DFT results

As4MgNi6 (P-6m2, No. 187) by DFT-r2SCAN (remark: metallic, and in good metals electrons carry most of the heat) -> Pugh's ratio B/G 4.04, v_l 5.14 km/s, shear-wave speed c_s 2.22 km/s, average sound velocity 2.51 km/s, Debye temperature θ_D 315 K, minimum lattice thermal conductivity κ_min 0.95 W m-1 K-1
NaBrF2 (R-3m), -3.6% biaxial strain in the (0001) plane, other dimensions held by DFT-PBEsol -> calculated smallest direct gap 1.284 eV
Mg3InN3 (R3m) by DFT-r2SCAN -> magnetic moment per atom 0.0 μ_B/atom
PbW3 (Cmcm, No. 63) by DFT-r2SCAN -> calculated density 15.91 g/cm^3, decomposition energy (negative if stable) 62 meV per atom, energy of cohesion 6.62 eV per atom, DOS(E_F) 0.45 per eV per atom
Ba3KO6Ru (R-3c, No. 167) by DFT-r2SCAN -> spacing between the uppermost valence band and the next one of like spin 0.00 eV
Hf2InN (P63/mmc, No. 194) by DFT-r2SCAN -> PDOS(E_F) of hafnium 5d orbitals per eV per atom of Hf 0.57, PDOS(E_F) of indium 5s orbitals per eV per atom of In 0.012, PDOS(E_F) of indium 5p orbitals per eV per atom of In 0.16, PDOS(E_F) of nitrogen 2p orbitals per eV per atom of N 0.056
Mg3InGaO6 (R3m) by r2SCAN+D3(BJ)-ATM -> lowest optical phonon frequency at Γ (imaginary shown as negative) 63.95 1/cm, mean clamped-ion dielectric constant 3.320, polarization-averaged long-wavelength refractive index 1.822, birefringence n_∥ − n_⊥ relative to the optic axis -0.053
HfMgS6Sc2 (R3, No. 146) by DFT-r2SCAN -> second-order elastic constant C15 -0.9 GPa
(10-11)-oriented LaSi2SrZn2 surface (P-3m1, No. 164), top layer La, then Zn by DFT-r2SCAN -> workfunction 2.5 eV
AgY (Pm-3m, No. 221) by PET-OMAD-S (machine-learned potential) -> atomic volume 23 Å3/atom; vs observed: volume = 23.52 Å³/atom (diffraction)
film of hexagonal C(0001) on WS2(0001) by r2SCAN+rVV10 -> shortest interatomic distance across the interface 3.39 angstrom, dipole-induced potential shift at the interface -0.26 eV
C6H5N3O (P21/c, No. 14) by r2SCAN+rVV10 -> E(VB) − E(VB−1) 0.00 eV
KSb2(PO4)(SO4)2 (P-1) by DFT-r2SCAN -> second-order elastic constant C45 -1.8 GPa, second-order elastic constant C46 0.4 GPa, second-order elastic constant C56 -5.4 GPa
Al2RhSc6 (P-62m, No. 189) by DFT-r2SCAN -> C_abs/V of a small sphere in water (400–700 nm) 20 μm²/μm³, C_abs/V of a small sphere in water (700–1350 nm) 6.5 μm²/μm³
Br5ClIrRb2 (I4mm, No. 107) by DFT-r2SCAN -> spin-wave bandwidth 135 meV
Pt5Ru (C2/m, No. 12) by r2SCAN+SOC -> electronic density of states near the Fermi level (within about 0.2 eV) 1.289 states/eV per atom
AgInO8S2 (C2/m, No. 12) by DFT-r2SCAN -> V_zz at the Ag nucleus -5.69 ×10²¹ V/m², EFG asymmetry parameter η at the Ag site 0.59, V_zz at the In nucleus 1.26 ×10²¹ V/m², EFG asymmetry parameter η at the In site 0.93, magnitude of e²qQ/h at the In site 23.6 MHz, highest-frequency In NQR line 3.64 MHz
CaP4 (P21/c) by DFT-PBEsol -> Θ_D (elastic) 357.3 K
Bi2FeInO6 (R3, No. 146) by r2SCAN+U -> pressure derivative of the band gap -5.0 meV/GPa, calculated band gap volume deformation potential 0.47 eV, calculated volume deformation potential of the minimum direct band gap 0.65 eV, relative change in magnetic moment per unit volumetric strain, (dM/M)/(dV/V) 0.03, bulk modulus under hydrostatic loading 94.3 GPa
PaSe4Zr (C2/m, No. 12) by DFT-HSE06 -> largest magnitude of the magnetisation integrated over one Pa-centred atomic sphere 0.92 Bohr magnetons
ordered Na2.5Li0.5AlF6 (R-3, No. 148) by DFT-r2SCAN -> atomic volume 11 Å3/atom
LaSe2 (Pma2, No. 28) by DFT-PBEsol -> formation energy per atom -1.8 eV per atom
B2BaCuO5 (C2, No. 5) by DFT-r2SCAN -> second-order elastic constant C44 14.7 GPa, second-order elastic constant C55 23.5 GPa, second-order elastic constant C66 39.3 GPa, second-order elastic constant C15 -12.1 GPa, second-order elastic constant C25 7.6 GPa, second-order elastic constant C35 2.3 GPa
BaCaAl (I4mm) by DFT-r2SCAN -> formation energy per atom -0.1 eV per atom